Simulation summary

- orthorhombic Ca<sub>2</sub>SnBi<sub>5</sub> (space group Cmmm): r²SCAN+rVV10 compression modulus 51 GPa
- monoclinic CoCr<sub>2</sub>Se<sub>3</sub>S (space group Cm): r²SCAN shifted to the HSE06 gap long-wavelength refractive index 3.46, optical dielectric constant 12.0, n(589 nm) 3.95, zero-frequency electronic birefringence Δn(0) 0.257, optical anisotropy Δn (589 nm) 0.627, direct optical absorption onset E<sub>onset</sub> at 1 μm⁻¹ 1.60 eV
- rock-salt LiBr: hybrid DFT (HSE06) theoretical minimum vertical gap between the valence and conduction bands 6.31 eV [experimental value: band gap = 7.6 eV]
- cubic MgTiCoNi (space group F-43m): DFT (r2SCAN) theoretical energy gap 0.0 eV
- Im-3m Nb(111) on Fm-3m Na2S(111): r²SCAN+rVV10 with HSE06 band edges (remark: this method failed a lab check: a barrier's change between two metals on one substrate) Schottky barrier Φ<sub>n</sub> 0.261 eV, Schottky barrier Φ<sub>p</sub> 3.32 eV
- orthorhombic Hf<sub>8</sub>Co<sub>3</sub>Pd (space group C222): DFT (r2SCAN) density of states at the Fermi level with spin-orbit coupling 0.63 per eV per atom
- GeSiON2 (space group P21): DFT (r2SCAN) Kurtz–Perry effective second-harmonic generation coefficient d<sub>KP</sub> 1.57 pm/V, maximum second-order NLO coefficient d for co-polarized fundamental and SH waves 2.66 pm/V, Miller's delta 0.103 pm/V
- rhombohedral MgInGaO<sub>4</sub> (space group R3m): hybrid DFT (HSE06) theoretical energy gap 3.8 eV
- orthorhombic Ca<sub>2</sub>PdAu<sub>3</sub> (space group Pmm2): DFT (r2SCAN) (remark: metallic, and in good metals electrons carry most of the heat) K/μ 4.28, longitudinal wave speed c<sub>L</sub> 2.99 km s⁻¹, transverse sound velocity 1.26 km s⁻¹, average sound velocity 1.43 km s⁻¹, Θ<sub>D</sub> 151 K, amorphous limit of the lattice thermal conductivity 0.39 W/(m K)
- trigonal ScSiTe<sub>3</sub> (space group P-31m), H at an interstitial site, Δμ at the growth limit of lowest defect ΔH<sub>f</sub>: r²SCAN+rVV10 with HSE06 band edges formation energy for E<sub>F</sub> in the middle of the band gap 1.59 eV
- tetragonal ordered Mg<sub>0.25</sub>Hg<sub>0.25</sub>Cd<sub>0.5</sub>Se (space group I-42m), Hg vacancy: r²SCAN+rVV10 with HSE06 band edges zero-phonon transition energy for electron capture by the q = -1 defect 0.64 eV, lattice reorganization energy λ (e⁻ capture, initial q = -1) 0.52 eV, average phonon energy ⟨ħω⟩ for electron trapping at a defect of charge -1 17 meV, Huang–Rhys factor (lower bound) for electron capture in the -1 charge state 30.0, classical CC-diagram barrier to nonradiative electron trapping by a defect of charge -1 0.01 eV
- monoclinic NiMn<sub>2</sub>(PO<sub>4</sub>)<sub>3</sub> (space group C2): hybrid DFT (HSE06) maximum absolute site-projected moment within Mn spheres 3.27 μB, maximum absolute site-projected moment within Ni spheres 1.76 μB
- KCdAsF6 (space group P312): hybrid DFT (HSE06) theoretical minimum vertical gap between the valence and conduction bands 5.67 eV, theoretical SOC-corrected band gap 5.62 eV
- Y6RuBi2 (space group P-62m): r²SCAN+rVV10 Y 4d projected DOS at the Fermi level (states/eV per Y atom) 0.67, Ru 4d projected DOS at the Fermi level (states/eV per Ru atom) 0.48, Bi 6s projected DOS at the Fermi level (states/eV per Bi atom) 0.010, Bi 6p projected DOS at the Fermi level (states/eV per Bi atom) 0.080
- monoclinic PbH<sub>3</sub>BCl<sub>5</sub>NSi (space group P2<sub>1</sub>/m): r²SCAN+D3(BJ) directional harmonic mean hole mass ⟨1/m<sub>h</sub>*⟩⁻¹ 3.238 m₀
- FrRb2TaTe4 (space group I-42m): DFT-PBEsol volume 44 Å³ per atom
- orthorhombic Ho(TeO<sub>3</sub>)Cl (space group Pnma): DFT (r2SCAN) root-mean-square displacement of holmium atoms along a at 298 K 0.103 Å, √⟨u_b²⟩ of Ho at 298 K 0.080 Å, r.m.s. amplitude of thermal vibration of Ho along the c-axis at T = 298 K 0.082 Å, root-mean-square displacement of tellurium atoms along a at 298 K 0.094 Å, √⟨u_b²⟩ of Te at 298 K 0.107 Å, r.m.s. amplitude of thermal vibration of Te along the c-axis at T = 298 K 0.097 Å
- tetragonal MoCo<sub>2</sub>Pt (space group I-4m2): r²SCAN + spin-orbit coupling orbital magnetic moment of molybdenum with spins along c 0.004 μB, Mo orbital moment for magnetization along the a axis -0.008 μB
- tetragonal MgIr<sub>2</sub>Al<sub>2</sub> (space group P4/mbm): DFT (r2SCAN) spectral width of the hyperbolic regime 0.48 eV, average interband contribution to Im(ε) in the 800–2500 nm range 36
- orthorhombic SrTiO<sub>3</sub> (space group Imma): DFT (r2SCAN) ∂E<sub>g</sub>/∂p 17.1 meV/GPa, theoretical volume deformation potential of the band gap a<sub>V</sub> -3.19 eV, theoretical V(∂E<sub>g</sub>^dir/∂V) -3.19 eV, inverse volume compressibility 187 GPa [experimental value: SrTiO3 (perovskite, Pm-3m): bulk modulus = 178.7 GPa (isothermal)]
- alpha-cristobalite SiO<sub>2</sub> (0 0 1) surface (space group P4<sub>1</sub>2<sub>1</sub>2), d<sub>slab</sub> = 8.8 Å: r²SCAN+rVV10 theoretical energy gap 4.2 eV [experimental value: bulk SiO2 (phase not stated): band gap = 9.0 eV (300 K)]
- tetragonal YNi<sub>2</sub>Sb<sub>2</sub> (space group P4/nmm): DFT (r2SCAN) reflectivity at 450 nm 47 %, reflectivity at 550 nm 52 %, reflectivity at 633 nm 53 %, reflectivity at 650 nm 53 %
- Hg2Cd3Se5 (space group R3m): DFT (r2SCAN) volume 29 Å³ per atom
- orthorhombic BaPdScSe<sub>3</sub> (space group Pnma): hybrid DFT (HSE06) theoretical energy gap 0.0 eV
- tetragonal Sr<sub>2</sub>CuAu<sub>3</sub>Al<sub>4</sub> (space group P-4m2): DFT (r2SCAN) Im ε<sub>inter</sub> at ħω = 3 eV 6.0, Im ε<sub>inter</sub> at ħω = 5 eV 5.5
- OsSi(100) [P2<sub>1</sub>3] deposited on Na<sub>2</sub>HgO<sub>2</sub>(001) [I4/mmm]: r²SCAN+rVV10 separation work 1.73 J m-2, minimum interfacial distance 1.65 Å, interfacial dipole shift 1.31 eV
- cubic Ti<sub>3</sub>Cu (space group Pm-3m), vanadium dopant on a Ti site, substitution level 1/24: AM05 electronic density of states near the Fermi level (within about 0.4 eV) 1.466 states/eV per atom
- cubic PtIn<sub>7</sub>GeO<sub>8</sub> (space group F-43m): DFT (r2SCAN) number of electrons in occupied 4s states per Ge atom 0.6, band center ε_4s − E<sub>F</sub> of occupied Ge states -10.07 eV, number of electrons in occupied 4p states per Ge atom 1.0, band center ε_4p − E<sub>F</sub> of occupied Ge states -7.04 eV, number of electrons in occupied 2p states per O atom 4.9, band center ε_2p − E<sub>F</sub> of occupied O states -5.59 eV
- rhombohedral Pt<sub>6</sub>Zn<sub>8</sub>Al (space group R-3): DFT (r2SCAN) ΔE<sub>f</sub> -0.5 eV/atom
- monoclinic Ba<sub>2</sub>Y<sub>2</sub>O<sub>5</sub> (0 0 1) surface (space group C2/m), terminated by half a layer of O, with Ba beneath: DFT (r2SCAN) surface energy γ 0.7 J m-2
- LiBiS2 (space group Fd-3m): r²SCAN+rVV10 mass density 5.47 g cm⁻³, formation energy ΔE<sub>cp</sub> relative to the most competing phases -9 meV atom⁻¹, cohesion energy 3.43 eV/atom
- NaCl-type ScS: r²SCAN+rVV10 ΔE<sub>f</sub> -2.1 eV/atom [experimental value: formation enthalpy = -413 kJ/mol (powder, 298 K, mass-loss Knudsen effusion)]